Within DFT-r2SCAN, HfTiNbPd in P4mm, tetragonal is found to have an average volume per atom of 17.6 Å^3/atom. When FePt3 (Pm-3m) at ambient pressure is measured, the volume is 14.42 Å³/atom (diffraction). L12 FePt3 in Pm-3m (at 10 GPa) was studied in MEAM (force field) (remark: not the ground state), where its average volume per atom equals 13.7 Å^3/atom. K4Sn4As2BiSb in I4mm, tetragonal was studied in DFT-PBEsol, where its average volume per atom equals 34.9 Å^3/atom. CsRb2K3F6 in C2/m, monoclinic was studied in DFT-r2SCAN, where its average volume per atom equals 21.3 Å^3/atom.